## Gd3TaO7 in Pnma
HSE06 hybrid DFT results
calculated least direct gap: 5.08 eV
calculated band gap with spin-orbit coupling: 5.03 eV

## CsCmSe2 in R-3m
HSE06 hybrid DFT results
calculated least direct gap: 2.67 eV
calculated band gap with spin-orbit coupling: 2.45 eV

## Sr3YIrO6 in R-3c
r2SCAN meta-GGA results
calculated least direct gap: 2.92 eV
calculated band gap with spin-orbit coupling: 2.65 eV

## Cs2GaTiI6 in Immm
r2SCAN+U+rVV10 results
calculated least direct gap: 1.42 eV
calculated band gap with spin-orbit coupling: 1.32 eV

## Ca2Tc3O8 in C2/m
HSE06 hybrid DFT results
calculated least direct gap: 3.17 eV
density: 4.95 g/cm³
energy above competing phases: 13 meV/atom

## Li2Ge2Te3 in R-3m
HSE06+D3 results
calculated least direct gap: 1.32 eV
density: 5.50 g/cm³
energy above competing phases: 75 meV/atom

## Rb2NpPuBr8 in P-1
r2SCAN+rVV10 results
calculated least direct gap: 0.77 eV
calculated band gap with spin-orbit coupling: 0.66 eV

## CuCrS2 in R3m
HSE06 hybrid DFT results
calculated least direct gap: 2.21 eV
experiment: CuCrS2 (R3m): smallest direct gap 1.21 eV (nanostructure, UV-vis-NIR absorption)

## BaAg2SnS4 in I222
HSE06 hybrid DFT results
calculated least direct gap: 1.87 eV

## Ba2SrSbO6 in R-3
HSE06 hybrid DFT results
calculated least direct gap: 0.55 eV

## Ga2AlVO6 in C2/c
r2SCAN+U results
calculated least direct gap: 1.82 eV

## EuAl2Si2O8 in P-3c1
HSE06 hybrid DFT results
calculated least direct gap: 2.99 eV

## AgGaO2 in Pna21
HSE06 hybrid DFT results
calculated least direct gap: 1.94 eV
calculated band gap with spin-orbit coupling: 1.78 eV
experiment: band gap 2.18 eV (β, cristobalite structure)

## Be2(BO3)(OH) in Pbca
DFT-LDA results
calculated least direct gap: 5.99 eV

## CdIn4Sb4S in Imm2
HSE06 hybrid DFT results
calculated least direct gap: 0.39 eV

## Zn2GeO4 in R-3, on the r2SCAN structure
r2SCANh results
calculated least direct gap: 3.68 eV
experiment: band gap 4.68 eV

## C18H26N4O12Zn in P-1
HSE06 hybrid DFT results
calculated least direct gap: 4.46 eV
calculated band gap with spin-orbit coupling: 4.46 eV

## InAlSeS2 in Cmc21
r2SCAN+rVV10 results
calculated least direct gap: 2.23 eV

## KNaBeH4 in P63
HSE06 hybrid DFT results
calculated least direct gap: 5.86 eV
calculated band gap with spin-orbit coupling: 5.66 eV

## Al4B6O15 in R3
r2SCAN meta-GGA results
calculated least direct gap: 6.76 eV

## ferroelectric orthorhombic HfO2
HSE06 hybrid DFT results
calculated least direct gap: 6.33 eV
experiment: HfO2 (monoclinic, P21/c): smallest direct gap 5.61 eV (powder, 300 K, diffuse reflectance)

## CsLa2AgHgTe5 in P21/c
HSE06 hybrid DFT results
calculated least direct gap: 1.52 eV

## BaGeB2Se6 in P1
r2SCAN meta-GGA results
calculated least direct gap: 2.33 eV

## Cs3OF in P21/m
HSE06 hybrid DFT results
calculated least direct gap: 2.73 eV
calculated band gap with spin-orbit coupling: 2.60 eV

## Ba3CoO5 in I4/mcm
HSE06 hybrid DFT results
calculated least direct gap: 2.07 eV

## FrPt2Se3 in R-3m
HSE06 hybrid DFT results
calculated least direct gap: 1.78 eV
calculated band gap with spin-orbit coupling: 1.60 eV
calculated least direct gap with spin-orbit coupling: 1.60 eV

## ordered Mg0.8Zn0.2Se in R3m
HSE06 hybrid DFT results
calculated least direct gap: 3.05 eV
calculated band gap with spin-orbit coupling: 2.92 eV

## 3R β-In2Se3
HSE06 hybrid DFT results
calculated least direct gap: 0.88 eV
experiment: smallest direct gap 1.16 eV (β, in the basal plane, 300 K, optical absorption)

## RbAc2PaS6 in R3
r2SCAN+rVV10 results
calculated least direct gap: 2.26 eV
calculated band gap with spin-orbit coupling: 2.06 eV

## BaLaAuS3 in Cmcm
r2SCAN+rVV10 results
calculated least direct gap: 2.13 eV
calculated band gap with spin-orbit coupling: 2.01 eV

## MnC6O2N10H8 in Aea2
HSE06 hybrid DFT results
calculated least direct gap: 4.29 eV

## LiAlSi2O6 in C2/c
r2SCAN meta-GGA results
calculated least direct gap: 6.56 eV